Task: estimate the r2SCAN result for Sn7Ir3 [Im-3m] (for T = 600 K).
Answer: frequency ω at which the normalized cumulative κ_L reaches 50% 45 cm^-1 and frequency ω at which the normalized cumulative κ_L reaches 90% 109 cm^-1

Task: estimate the r2SCAN result for In2Au4Ba3 [C2/m].
Answer: shortest Ba–neighbor distance in the first coordination shell 3.314 angstrom and maximum distance from Ba to its first-shell neighbors 3.947 angstrom

Q: What does r2SCAN+U give for double perovskite UNiSr2O6?
A: The magnitude of the Ni spin magnetic moment with spin-orbit coupling is 1.69 μB.

Task: estimate the r2SCAN+rVV10 result for TlHgAsS3 [Cmce].
Answer: atomic volume 25.1 Å^3/atom
Measurements on it find a volume of 25.02 Å³/atom (diffraction).

Q: What does r2SCAN give for LaSc2 [P-3m1]?
A: The imaginary part of the dielectric constant due to interband transitions at 0.5 eV is 93, the imaginary part of the dielectric constant due to interband transitions at 0.75 eV is 62, the imaginary part of the dielectric constant due to interband transitions at 1 eV is 45, the imaginary part of the dielectric constant due to interband transitions at 1.25 eV is 38, the imaginary part of the dielectric constant due to interband transitions at 1.5 eV is 35 and the imaginary part of the dielectric constant due to interband transitions at 2 eV is 21.

Q: What does r2SCAN give for VLaSrO4 [Cc]?
A: The Neel temperature is 187 K, the mean-field transition temperature T_MF is 435 K, the magnon bandwidth is 189 meV and the maximum magnon velocity is 37 km s⁻¹.
As measured, VLaSrO4 (I4/mmm) has a Néel temperature of 10 K (approximate, susceptibility and muSR).

Q: What does WC give for an antimony-for-platinum substitution in fluorite-type Sn2Pt (1/8 substitution) (remark: doubtful)?
A: The DOS within ~0.4 eV of E_F is 0.502 states/eV per atom.

Q: What does r2SCAN+U give for V2O3F3 [P1]?
A: The electron density-of-states effective mass is 8.9 m0, the conduction-band effective DOS at 300 K is 6.6e+20 cm^-3, the energy distance to the next-lowest conduction band with the same spin orientation is 0.01 eV, the m_h is 29 m0, the m_h* (DOS) is 14 m0 and the N_v at 300 K is 1.3e+21 cm^-3.

Task: estimate the r2SCAN result for Al2Cu3Mg2 [R-3m].
Answer: Cu 3d projected DOS at the Fermi level (states/eV per Cu atom) 0.059 and Al 3p projected DOS at the Fermi level (states/eV per Al atom) 0.35

Task: estimate the r2SCAN result for PdRh4Sr2Sb3 [P-4m2].
Answer: Pd quadrupolar coupling magnitude 4.07 MHz and Pd NQR frequency ν_NQR (highest line) 1.22 MHz

Task: estimate the HSE06 + SOC result for AgIrS2 [P21/m].
Answer: intrinsic σ/τ along the most conductive axis at 900 K 0.00032 ×10¹⁸ per Ω m s, σ_2/τ (undoped, 900 K) 0.00028 ×10¹⁸ per Ω m s and intrinsic conductivity per relaxation time σ/τ at 900 K along the least conductive axis 0.00025 ×10¹⁸ per Ω m s

Task: estimate the HSE06 result for InGeS3 [C2/m].
Answer: theoretical energy band gap 1.41 eV

Q: What does r2SCAN shifted to the HSE06 gap give for PtGeO4 [P2/m]?
A: The static refractive index n(0) is 2.50, the high-frequency dielectric constant ε_∞ is 6.27, the refractive index at 589 nm is 2.41, the zero-frequency electronic birefringence Δn(0) is 0.177, the double refraction for 589 nm light is 0.205 and the energy at which direct absorption first reaches 1 per micrometre is 1.41 eV.

Task: estimate the r2SCAN result for ThCeN2Te [I4mm].
Answer: theoretical energy band gap 0.89 eV

Q: What does vdW-DF-C09 give for CaNa2Ge [Fm-3m]?
A: The atomic volume is 23.7 Å^3/atom.

Q: What does HSE06 give for LaGeSbO6 [P312]?
A: The theoretical energy band gap is 5.61 eV.

Task: estimate the HSE06 result for a carbon-for-phosphorus substitution in Ca8AsP3I4 [R-3m].
Answer: donor level (0/1+) above E_v 0.42 eV, donor level (0/1+) below E_c 1.85 eV, acceptor level (1-/0) above E_v 1.14 eV and acceptor level (1-/0) below E_c 1.13 eV

Task: estimate the r2SCAN + SOC result for SnCu2SeS2 [Cmc2_1] (remark: The undoped crystal's own electrons and holes change the coefficient by 10 μV/K or more up to 10¹⁹ per cm³ at 300 K, up to 10²⁰ at 600 K and up to 10²⁰ at 900 K, and the second set's often at heavier doping and lower temperature too. Those values, of which some even have their sign reversed, hang on the gap, and on giving electrons and holes the same relaxation time. r2SCAN usually makes a gap too narrow. HSE06 gives these bands a gap of 0.60 eV).
Answer: equilibrium electron-hole pair density of the undoped crystal at 300 K 2.3e+18 cm^-3, equilibrium electron-hole pair density of the undoped crystal at 600 K 1.1e+19 cm^-3 and equilibrium electron-hole pair density of the undoped crystal at 900 K 4e+19 cm^-3

Q: What does r2SCAN + SOC give for n-type carriers in SnAg2BaSe2S2 [C2] (remark: The undoped crystal's own electrons and holes change the coefficient by 10 μV/K or more up to 10¹⁸ per cm³ at 900 K, and the second set's often at heavier doping and lower temperature too. Those values hang on the gap, and on giving electrons and holes the same relaxation time. r2SCAN usually makes a gap too narrow. HSE06 gives these bands a gap of 1.14 eV)?
A: The maximum power factor divided by relaxation time at 300 K is 4.0 ×10¹⁰ W/(m K² s), the maximum power factor divided by relaxation time at 600 K is 9.1 ×10¹⁰ W/(m K² s) and the maximum power factor divided by relaxation time at 900 K is 12 ×10¹⁰ W/(m K² s).

Q: What does r2SCAN give for ZnV4GeN2 [P-6m2]?
A: The net magnetization is 0.00 μB per atom.

Task: estimate the r2SCAN with HSE06 band edges result for the MoPt–Al2O3 interface (remark: a learned potential made the glass; doubtful).
Answer: hole barrier height 3.72 eV

Q: What does r2SCAN give for TaCoRhIr [Pmmm]?
A: The magnitude of the Co spin magnetic moment with spin-orbit coupling is 1.57 μB.

Q: What does r2SCAN give for RuNaFr2F6 [Fm-3m]?
A: The principal EFG component V_zz at the Ru site is -23.5 ×10²¹ V/m², the EFG asymmetry parameter η at the Ru site is 0.00, the Ru quadrupolar coupling magnitude is 262 MHz, the Ru NQR frequency ν_NQR (highest line) is 78.5 MHz, the principal EFG component V_zz at the F site is 12.7 ×10²¹ V/m² and the EFG asymmetry parameter η at the F site is 0.00.

Task: estimate the HSE06 result for Cs2Ni3C14Bi4 [P6/m].
Answer: theoretical energy band gap 0.00 eV